DFT results

NiAs-type MgTe (P63/mmc) / PBEsol / formation energy from the elements -0.84 eV atom⁻¹; vs experimental value: MgTe (P63mc): formation enthalpy = -208 kJ/mol, or -1.08 eV/atom (powder, tabulated experimental enthalpy)
orthorhombic Sc5Ta2B12 (Immm, orthorhombic) / r²SCAN / formation energy from the elements -0.89 eV atom⁻¹
monoclinic Cu2CdSnSTe3 (Cm, monoclinic) / MACE-MPA-0 (machine-learned potential) / formation energy from the elements -0.28 eV atom⁻¹
tetragonal PdNiSi (P4/nmm, tetragonal) / AM05 (remark: doubtful: it includes the strain energy of another functional's geometry) / formation energy from the elements -0.75 eV atom⁻¹
CuLuTe2 (R-3m) / vdW-DF-cx (remark: doubtful: it includes the strain energy of another functional's geometry) / formation energy from the elements -0.64 eV atom⁻¹
monoclinic Gd5O4(TeO3)2Cl3 (C2/m, monoclinic) / r²SCAN / formation energy from the elements -2.85 eV atom⁻¹
CrB2 (R-3m) / HSE06 (remark: doubtful: it includes the strain energy of another functional's geometry) / formation energy from the elements -0.06 eV atom⁻¹; vs experimental value: CrB2 (C32, hexagonal, P6/mmm): formation enthalpy = -31 kcal/mol
In3GaAlN5 (Cm) / PET-OMat-S+D3(BJ) (machine-learned potential) / formation energy from the elements -0.42 eV atom⁻¹
tetragonal LaIrAl3 (I4mm, tetragonal) / MACE-MPA-0 (machine-learned potential) / formation energy from the elements -0.71 eV atom⁻¹
trigonal RbAgTiF6 (P312, trigonal) / SevenNet-l3i5+D3(BJ) (machine-learned potential) / formation energy from the elements -2.83 eV atom⁻¹
lacunar spinel GaNb4S8 / LDA / formation energy from the elements -1.13 eV atom⁻¹
tetragonal Li3ReH8 (I-42m, tetragonal) / r²SCAN / formation energy from the elements -0.32 eV atom⁻¹
C15 ZrZn2 (Fd-3m) / BLYP / formation energy from the elements -0.23 eV atom⁻¹; vs experimental value: formation enthalpy = -148 kJ/mol (298 K)
orthorhombic Ca3Cu2Ge2 (Pbcm, orthorhombic) / r²SCAN / formation energy from the elements -0.51 eV atom⁻¹
Ca2Zn(BO3)2 (C2/m) / r²SCAN / formation energy from the elements -2.76 eV atom⁻¹
rhombohedral BiAlO3 (R-3c, rhombohedral) / r²SCAN / formation energy from the elements -2.29 eV atom⁻¹
monoclinic KHgBC3N3Cl (P2_1/c, monoclinic) / r²SCAN / formation energy from the elements -0.24 eV atom⁻¹
monoclinic CoPdZrSi2 (C2, monoclinic) / r²SCAN / formation energy from the elements -0.75 eV atom⁻¹
ScMgFe2Ir4 (P4/mmm) / r²SCAN / formation energy from the elements -0.45 eV atom⁻¹
HfGe (P63/mmc), started as wurtzite / r2SCAN-L / formation energy from the elements -0.28 eV atom⁻¹
Ru7Ge (Cmmm) / r²SCAN / formation energy from the elements 0.08 eV atom⁻¹
tetragonal Cs2PbCl4 (I4/mmm, tetragonal) / r2SCAN+rVV10 / formation energy from the elements -1.95 eV atom⁻¹
RuCo3 (R-3m) / r²SCAN / formation energy from the elements 0.13 eV atom⁻¹
Co2SnSi2 (P-3m1) / rSCAN (remark: doubtful: it includes the strain energy of another functional's geometry) / formation energy from the elements -0.04 eV atom⁻¹
orthorhombic TiZr2N (Immm, orthorhombic) / rMS-RPBEl (remark: doubtful: it includes the strain energy of another functional's geometry) / formation energy from the elements -0.90 eV atom⁻¹
hexagonal RaCa2Y6O12 (P-6, hexagonal) / r²SCAN / formation energy from the elements -3.59 eV atom⁻¹
trigonal In2B4As3Bi3 (P3m1, trigonal) / r²SCAN / formation energy from the elements 0.38 eV atom⁻¹
skutterudite LaRu4Sb12 / PBEsol / formation energy from the elements -0.37 eV atom⁻¹
orthorhombic PZT 20/80 (Pb5ZrTi4O15) (Cmm2, orthorhombic) / r²SCAN / formation energy from the elements -2.57 eV atom⁻¹
BaV2O5(SeO3) (Pnma) / HSE06+D3 / formation energy from the elements -2.19 eV atom⁻¹
4H-carborundum (P6_3mc, hexagonal) / r2SCAN+rVV10 / formation energy from the elements -0.32 eV atom⁻¹; vs experimental value: formation enthalpy = -66.6 kJ/mol (4H)
Ba2CaPbSe4 (P2/m) / PBEsol / formation energy from the elements -1.66 eV atom⁻¹